Computed values

Task: estimate the r2SCAN + SOC result for negative charge carriers (e⁻) in SrNiC2 in #38 (remark: The undoped crystal's own electrons and holes change the coefficient by 10 μV/K or more up to 10¹⁹ per cm³ at 300 K, up to 10²⁰ at 600 K and up to 10²⁰ at 900 K, and the second set's often at heavier doping and lower temperature too. Those values hang on the gap, and on giving electrons and holes the same relaxation time. r2SCAN usually makes a gap too narrow. HSE06 gives these bands a gap of 0.51 eV).
Answer: peak thermoelectric power factor per relaxation time at room temperature 13 ×10¹⁰ W/(m K² s), peak thermoelectric power factor per relaxation time at 600 K 34 ×10¹⁰ W/(m K² s) and peak thermoelectric power factor per relaxation time at 900 K 51 ×10¹⁰ W/(m K² s)

Q: What does r2SCAN give for a (10-12)-oriented surface of Nb2Cu3Ga in #194?
A: The surface energy per unit area is 2.1 J m-2.

Task: estimate the GW (G0W0 from HSE06) result for SOI2 in #11.
Answer: calculated band gap 2.4 eV

Q: What does r2SCAN give for CoPtGe2 in Pmc21?
A: The absorption cross section per particle volume (C_abs/V) for a small sphere immersed in water, 400 to 700 nm is 11 μm²/μm³ and the absorption cross section per particle volume (C_abs/V) for a small sphere immersed in water, 700 to 1350 nm is 3.0 μm²/μm³.

Task: estimate the r2SCAN with HSE06 band edges result for a La atom occupying a Sr lattice site in Sr2ZnPdO5 in #36 (at (0, 0.13, 0.37), Wyckoff 4a) (remark: further charges may be stable).
Answer: no. of unpaired e⁻ (charge +1) 0.00 and no. of unpaired e⁻ (charge 0) 1

Experimentally, Cu2HgGeS4 (I-42m) has a volume of 19.84 Å³/atom (diffraction).
Q: What does LDA give for stannite-type Cu2HgGeS4?
A: The volume is 19 A^3/atom.

As measured, ZnMoO4 (P-1) has a density of 4.34 g/cm³.
Task: estimate the PBEsol result for ZnMoO4 in #15.
Answer: crystal density 5.509 g cm⁻³, average nearest-neighbor distance ⟨d_NN⟩ 1.831 Å, lattice parameter a 10.85 Å, unit-cell parameter b 5.773 Å, c-axis lattice parameter 4.821 Å and conventional unit cell angle β 115.9 °

Task: estimate the PBEsol result for Ga5P3Sb2 in R3m (+3% biaxial strain in the (11-20) plane).
Answer: min. optical phonon freq. at Γ (imag. as negative) 38.28 1/cm

Task: estimate the SCAN result for TaNb3As2P2 in #5 (+4.5% equibiaxial strain in (001)).
Answer: average DOS within approximately ±0.2 eV of the Fermi level 0.176 states/eV per atom

Q: What does r2SCAN give for TbRh3C in #221?
A: The wavelength of the dip in reflectivity is 740 nm and the dip reflectivity R_dip is 48 %.

When Mg2Cu (Fddd) is measured, the formation enthalpy is -29.5 kJ/mol (orthorhombic, 298 K).
Q: What does vdW-DF3-opt2 give for Mg2Cu in #70?
A: The ΔH_f is -0.1 eV atom⁻¹.

Q: What does HSE06 give for CsBiSeS in #8 (remark: doubtful: it includes the strain energy of another functional's geometry)?
A: The energy of mixing ΔE_mix (reference states: CsBiSe2 and CsBiS2, both in space group R3m) is 5.846 meV/atom.

Task: estimate the r2SCAN result for Fe2Pd6Ag in #12.
Answer: 3d-projected local density of states at the Fermi level per eV per iron atom 0.82, 4d-projected local density of states at the Fermi level per eV per palladium atom 0.34 and 4d-projected local density of states at the Fermi level per eV per silver atom 0.086

Task: estimate the r2SCAN result for SrNi2Cu3 in #191.
Answer: unscreened free-electron (Drude) plasma energy 4.33 eV, quasi-static Q_LSPR (−ε_1/ε_2) at 633 nm 0.31, solar absorptance of an opaque sample 40 %, light transmittance τ_v of a 10 nm layer 30 %, width of the photon-energy range with hyperbolic dispersion 0.00 eV and interband ε_2 averaged over 800–2500 nm 34

Q: What does r2SCAN give for BaCN2 in #167?
A: The ⟨V_Bader⟩(Ba) is 26.6 Å^3, the ⟨V_Bader⟩(C) is 7.5 Å^3 and the ⟨V_Bader⟩(N) is 20.2 Å^3.

Q: What does WC give for triclinic CuWO4 (+2.4% equibiaxial strain in (001))?
A: The average DOS within approximately ±0.4 eV of the Fermi level is 0.399 states/eV per atom.